Computed values

β-W(110)/tetragonal AuI(001) junction by r2SCAN+rVV10 -> shortest distance across 2.66 Å, interface dipole -0.28 eV
Al3B2N5 (R3m) by DFT (r2SCAN) -> theoretical band gap 3.67 eV
EuCu4Al8 (I4/mmm, No. 139) by DFT (r2SCAN) -> bulk modulus 107 GPa
La2PdZn2 (C2/m, No. 12) by DFT (r2SCAN) -> plasma frequency 2.57 eV, rms Fermi velocity 2.96 ×10⁵ m/s, resistivity times mean free path 24.3 ×10⁻¹⁶ Ω m², lowest plasma frequency 2.41 eV, highest plasma frequency 2.77 eV, resistivity times mean free path along best axis 21.5 ×10⁻¹⁶ Ω m²
La6Sb2TeSe3 (C2/m, No. 12) by r2SCAN+rVV10 -> plasma frequency 3.02 eV, rms Fermi velocity 4.92 ×10⁵ m/s, resistivity times mean free path 27.8 ×10⁻¹⁶ Ω m², lowest plasma frequency 2.88 eV, highest plasma frequency 3.10 eV, resistivity times mean free path along best axis 26.5 ×10⁻¹⁶ Ω m²
Ag2HgSnTeSe3 (Cm, No. 8) by r2SCAN+rVV10 -> bulk modulus 39 GPa
KBr2 (C2/m, No. 12), +1.5% biaxial strain parallel to (100) by hybrid DFT (HSE06) (remark: without LO-TO splitting) -> top optical phonon 201 cm⁻¹
AgMgGaSe3 (Cm) by HSE06+SOC -> undoped Seebeck coefficient (900 K) -442 μV/K
Y2Co7(0001) (R-3m, No. 166), Co termination above Y by DFT (r2SCAN) -> work function 3.24 eV
lanthanum phosphate (P21/c, No. 14), electron transport by r2SCAN+SOC (remark: The electrons are so heavy that they may hop rather than move in bands, which the calculation assumes) -> highest power factor over relaxation time (300 K) 1.6 ×10¹⁰ W/(m K² s), highest power factor over relaxation time (600 K) 1.1 ×10¹⁰ W/(m K² s), highest power factor over relaxation time (900 K) 0.80 ×10¹⁰ W/(m K² s)
Sr4BiNTe (I4mm), at 600 K by r2SCAN+rVV10 -> lattice thermal conductivity (a) 1.1 W/(m K), lattice thermal conductivity (b) 1.1 W/(m K), lattice thermal conductivity (c) 0.62 W/(m K)
Ca8Al3(010) (P-1, No. 2), a half-occupied layer of Ca termination above Al and 2 Ca and, on the other side, a half-occupied layer of Ca termination above Ca2Al by DFT (r2SCAN) -> mean surface energy 0.72 J/m², mean tensile surface stress averaged over directions 0.4 N/m
Li3PaSn2S6 (C2/m, No. 12) by DFT (r2SCAN) -> nearest neighbours (Li–S) 2.64 Å, nearest neighbours (Pa–S) 2.65 Å, nearest neighbours (Sn–S) 2.87 Å
ScRuAs (P-62m, No. 189) by DFT (r2SCAN) -> elastic constant (C11) 297 GPa, elastic constant (C12) 109 GPa, elastic constant (C13) 104 GPa, elastic constant (C33) 280 GPa, elastic constant (C44) 84.2 GPa
NiWO4 (P21/c) by r2SCAN+U -> gap slope with pressure -24.0 meV/GPa, theoretical gap slope with log volume 4.51 eV, theoretical least direct gap slope with log volume 4.41 eV, log moment slope with log volume 0.12, hydrostatic bulk modulus 188 GPa [experimental value: NiWO4 (monoclinic wolframite, P2/c): bulk modulus = 137 GPa (powder, high-pressure synchrotron XRD)]
InGe3N3 (C2/m, No. 12) by DFT (r2SCAN) -> net moment 0.00 μB per atom